Crystal & Space group & System & measured & Method & Remark & Result \\
\hline
Cu2MnSiTe4 & I-42m & - & - & DFT-r2SCAN & - & largest local moment 4.36 μB; magnetization 0.00 T; E(lowest non-FM order) − E(FM) -8 meV per magnetic atom \\
KYbP2O7·2H2O & P21/c & - & - & DFT-r2SCAN & - & energy above hull (E_hull) 16 meV per atom; crystal binding energy relative to isolated atoms 4.80 eV/atom; crystal density 3.51 g/cm³; ΔH_f (incl. SOC) -2.186 eV/atom \\
C11H15Cl2NO2 & P21 & - & - & r²SCAN+rVV10 & - & bulk/shear modulus ratio 2.55; speed of sound (longitudinal) 3.53 km s⁻¹; transverse sound velocity 1.79 km s⁻¹; average elastic wave velocity v_m 2.01 km s⁻¹; Debye characteristic temperature 280 K; minimum phonon thermal conductivity 0.87 W/(m K) \\
B(01-12)/Ba2ZrS4(001) stack & - & - & - & r²SCAN+rVV10 & - & separation work 1.44 J/m^2; shortest distance across the interface 1.90 Å; interface dipole (ID) 2.13 eV \\
YTiSbO6 & P-31c & at 600 K & - & DFT-r2SCAN & - & a-axis lattice thermal conductivity of a single 100 nm grain 3.4 W/(m K); phonon thermal conductivity in the b direction inside one 100 nm grain 3.4 W/(m K); phonon thermal conductivity in the c direction inside one 100 nm grain 2.8 W/(m K) \\
K2Cu(SeO3)2 & C2/m & - & - & r²SCAN+U & - & zz component of the K electric-field-gradient tensor in its principal axis system 1.23 ×10²¹ V/m²; quadrupole asymmetry parameter for potassium 0.36; modulus of the potassium nuclear quadrupole coupling e²Qq/h 1.80 MHz; max. NQR freq. (K) 0.918 MHz; zz component of the Cu electric-field-gradient tensor in its principal axis system -15.1 ×10²¹ V/m²; quadrupole asymmetry parameter for copper 0.02 \\
C2H5KN3O3PS2 & P-1 & CB electrons & - & r²SCAN + spin-orbit coupling & The electrons are so heavy that they may hop rather than move in bands, which the calculation assumes & thermopower S with 1e+18 carriers/cm³ at 300 K -684 μV K⁻¹; thermopower S with 1e+19 carriers/cm³ at 300 K -485 μV K⁻¹; thermopower S with 1e+20 carriers/cm³ at 300 K -287 μV K⁻¹; thermopower S with 1e+21 carriers/cm³ at 300 K -93 μV K⁻¹ \\
BaSrSnBr6 & P42nm & - & - & r²SCAN+rVV10 & - & heat of formation -1.84 eV/atom \\
rubidium holmium iodide Rb3Ho2I9 & P63/m & (10-10) surface plane & - & r²SCAN+rVV10 & 4f levels left out & surface ionisation energy I at the semilocal level 5.63 eV; surface semi-local DFT electron affinity (EA) 2.28 eV \\
calcium copper zinc silicide Ca2Cu3ZnSi4 & P-4m2 & - & - & DFT-r2SCAN & - & copper 3d occupation number per atom 9.7; normalized first moment of the occupied Cu 3d projected density of states about E_F -3.80 eV; zinc 3d occupation number per atom 9.9; normalized first moment of the occupied Zn 3d projected density of states about E_F -7.59 eV; silicon 3p occupation number per atom 3.5; normalized first moment of the occupied Si 3p projected density of states about E_F -3.16 eV \\
BiGeTe3 & R-3 & - & - & optB86b-vdW & - & heat of formation -0.14 eV/atom \\
cubic BaF2 & - & - & volume 19.86 Å³/atom (diffraction) & DFT-PBE & - & volume 20.3 Å3/atom \\
strontium vanadate fluorapatite (Sr5V3O12F) & - & - & - & DFT-r2SCAN & - & highest lattice vibrational frequency 916 cm^-1; highest Γ-point LO phonon wavenumber 916 cm^-1; phonon band centre 341 cm^-1; Debye temperature from the mean phonon frequency 654 K; width of the widest forbidden frequency range between phonon bands 362 cm^-1; E_ZPE 63.4 meV per atom \\
hafnium tin oxide HfSnO4 & P2/c & temperature: 300, grain: 20 & - & DFT-HSE06 & - & κ_L along c at 300 K (HSE06, phonon BTE) 18.56 W/(m K) \\
yttrium mercury technetium oxide YHgTc2O8 & P-3m1 & - & - & r²SCAN+rVV10 & - & zz component of the Y electric-field-gradient tensor in its principal axis system 4.63 ×10²¹ V/m²; quadrupole asymmetry parameter for yttrium 0.00; quadrupole asymmetry parameter for technetium 0.00 \\
C14H16Cl2N2O6 & P-1 & -2.4% biaxial strain in the (100) plane & - & r²SCAN+D4 & - & calculated band gap 1.65 eV \\
ordered YSb0.25As0.75 & Cmmm & - & - & DFT-HSE06 & - & calculated electronic band gap E_g with SOC included 0.00 eV \\
Ga12Al6Sn intermetallic & R-3m & - & - & DFT-r2SCAN & - & ε_2 at 3 eV excluding the intraband (Drude) term 10; ε_2 at 5 eV excluding the intraband (Drude) term 2.4 \\
magnesium nickel phosphide MgNiP & P-62m & - & - & DFT-r2SCAN & - & heat of formation -0.63 eV/atom \\
calcium nickel chloride Ca3NiCl8 & R-3m & - & - & r²SCAN+U+rVV10 & - & energy above hull (E_hull) 61 meV per atom; crystal density 2.50 g/cm³ \\
SrZn2F6 & P-31m & +2% uniaxial strain along [1-100] & - & DFT-HSE06 & - & calculated band gap 7.11 eV \\
radium chromium neptunium oxide Ra2CrNpO6 & Fm-3m & - & - & r²SCAN+U & - & zz component of the Ra electric-field-gradient tensor in its principal axis system 1.32 ×10²¹ V/m²; quadrupole asymmetry parameter for radium 0.00; zz component of the Cr electric-field-gradient tensor in its principal axis system 0.123 ×10²¹ V/m²; quadrupole asymmetry parameter for chromium 0.00; modulus of the chromium nuclear quadrupole coupling e²Qq/h 0.446 MHz; max. NQR freq. (Cr) 0.223 MHz \\
Na2MoO2F4 & P21/c & - & - & DFT-r2SCAN & - & G 13.8 GPa; Young's modulus of elasticity 35.5 GPa; lateral contraction ratio ν 0.28; crystal density 3.27 g/cm³; inverse volume compressibility 26.3 GPa; A^U 2.2 \\
Cr5SnSe8 & Cm & - & - & DFT-r2SCAN & - & highest lattice vibrational frequency 285 cm^-1; phonon band centre 161 cm^-1; Debye temperature from the mean phonon frequency 308 K; width of the widest forbidden frequency range between phonon bands 10 cm^-1; E_ZPE 29.9 meV per atom; specific heat capacity at constant volume c_V (T = 298 K) 0.326 J/g·K \\
ordered NiGe0.25Si0.75(10-1) surface & Pm & a half-occupied layer of Si termination above Ge & - & DFT-r2SCAN & - & vacuum work function 4.81 eV \\
Ca3Ni4P4 & Immm & - & - & DFT-r2SCAN & - & ε_2 at 3 eV excluding the intraband (Drude) term 7.3; ε_2 at 5 eV excluding the intraband (Drude) term 6.5 \\
ordered Ga1.5Al0.5O3 & P-1 & O self-interstitial (O_i), in the growth that favours it most & - & r²SCAN with HSE06 band edges & further charges may be stable & formation energy (E_F = E_g/2) 3.39 eV \\
zinc gallium aluminum selenide Zn3GaAlSe6 & R3 & F dopant on a Se site (F_Se), site 3a at 0 0 0.63, in the growth that favours it most & - & r²SCAN with HSE06 band edges & further charges may be stable & formation energy (E_F = E_g/2) 1.82 eV \\
copper zinc titanium sulfide Cu2ZnTiS4 & I-42m & CB electrons & - & r²SCAN + spin-orbit coupling & The undoped crystal's own electrons and holes change the coefficient by 10 μV/K or more up to 10¹⁸ per cm³ at 600 K and up to 10¹⁹ at 900 K, and the second set's often at heavier doping and lower temperature too. Those values hang on the gap, and on giving electrons and holes the same relaxation time. r2SCAN usually makes a gap too narrow. HSE06 gives these bands a gap of 1.64 eV & thermopower S with 1e+18 carriers/cm³ at 600 K -601 μV K⁻¹; thermopower S with 1e+19 carriers/cm³ at 600 K -443 μV K⁻¹; thermopower S with 1e+20 carriers/cm³ at 600 K -254 μV K⁻¹; thermopower S with 1e+21 carriers/cm³ at 600 K -104 μV K⁻¹ \\
LaTeO3F & P-1 & -0.5% uniaxial strain along [100] & - & DFT-PBEsol & - & lowest optical phonon frequency at Γ (imaginary shown as negative) 36.35 cm^-1; ⟨ε_∞⟩ 3.348; static refractive index n(0) averaged over directions 1.830 \\
Pd8Ge2Te & C2/m & - & - & DFT-r2SCAN & - & bulk modulus 141 GPa \\
cesium calcium telluride Cs2CaTe2 & Ibam & (211) surface plane & - & r²SCAN+rVV10 & - & γ_surf 0.30 J/m^2 \\